First-principles data

r2SCAN predicts that Ba2AsO (C2/m, No. 12) has an E_f of -1.88 eV per atom. PBE predicts that Al6Sb5Bi (P-4m2, No. 115) has a calculated smallest valence-to-conduction band gap at the same k-point of 0.921 eV. r2SCAN gives CsKCdSiS4 (I-4, No. 82) an E_f of -1.16 eV per atom. r2SCAN gives PdRhO2 (P63/mmc, No. 194) a 300 K resistivity of 8-nm-wide square nanowires calculated with the r²SCAN functional of 17.5 μΩ cm. a calculation of effective masses (r²SCAN on HSE06's structure, without spin-orbit coupling) gives LiYS2 (R-3m, No. 166) a smallest principal effective mass of holes of 0.45 m₀, an effective hole mass m_h* along the direction of largest mass of 2.28 m₀, a splitting between the top two valence bands at the VBM of 0.23 eV, a minimum vertical separation between the two lowest conduction bands near the CBM (r2SCAN) of 2.79 eV and a smallest separation ΔE_min to the next band for near-edge hole states of 0.08 eV. VASP (PBEsol with hybrid band edges) predicts that MoTe2:Ti (20% MoSe2, [Ti] = 10^20.52 cm⁻³, growth temperature 710 °C, anion share 0.8) has a dopant supersaturation of 0.659 eV. r²SCAN+rVV10 gives KAlS2 (I-42d) a calculated density of 2.21 g/cm³, a formation energy with respect to competing phases of 55 meV per atom and an atomisation energy per atom of 4.18 eV per atom. PBEsol gives the (11-20) surface plane of HfWN2 (P-6m2, No. 187) (3.7 Å slab) a work function Φ of 2.97 eV. r2SCAN gives GdPS (Pnma, No. 62) a net spin moment of 0.00 μ_B/atom. PBEsol gives V2AlC MAX phase (P63/mmc) an electrical resistivity of a square nanowire 8 nm wide at 300 K of 21.2 μΩ cm. r²SCAN+rVV10 gives KBO2 (R-3c) a static k value of 5.1. r2SCAN gives NaAgI2 (P4/mmm, No. 123) a calculated density of 5.20 g/cm³ and an atomisation energy per atom of 2.48 eV per atom. r2SCAN predicts that WMoNi8 (P4/m) has an E_f of -0.05 eV per atom. PET-OMAD-S (machine-learned potential) gives rock salt NaCl (at 2 gigapascals) a Voigt–Reuss–Hill shear modulus of 18.27 GPa, a VRH Young's modulus of 46.76 GPa, a c11 of 76.48 GPa, a c12 of 14.84 GPa, a c44 of 12.69 GPa and a polycrystalline Poisson's ratio ν (Hill average) of 0.280. In experiments on NaCl (Fm-3m) at ambient pressure, the C12 is 13.1 GPa (300 K). In experiments on NaCl (rock salt, Fm-3m) at ambient pressure, the Young's modulus is 40 GPa, the C11 is 49 GPa and the Poisson's ratio is 0.25. In experiments on NaCl (rock-salt, Fm-3m) at ambient pressure, the C44 is 12.6 GPa (single crystal, 293 K). In experiments on NaCl (rocksalt, Fm-3m) at ambient pressure, the shear modulus is 14.5 GPa. r2SCAN gives ScCoC2 (Amm2) a cell volume per atom of 10.4 Å3/atom. HSEsol gives wurtz-kesterite Li2ZnSnSe4 a cell volume per atom of 24.2 Å3/atom. In the lab, it shows a volume of 24.45 Å³/atom (296 K, diffraction).